DFT results

Calculations on InTiN₂ [P4/mmm] with DFT-PBEsol yield a bulk modulus of 215 GPa.

Calculations on TaTi₄Hf [P6/mmm] with PBEsol, fully quasi-harmonic yield a mean linear thermal expansion at 300 K in the full quasi-harmonic approximation by PBEsol of 7.8 10⁻⁶/K.

Calculations on scheelite-type RbIO₄ with DFT (r2SCAN) yield a bulk modulus of 23 GPa.

Calculations on delafossite CuGaO2 [R-3m] with hybrid DFT (HSE06) yield a computed band gap of 2.43 eV. In the lab, it shows a band gap of 2.55 eV (powder, optical absorption).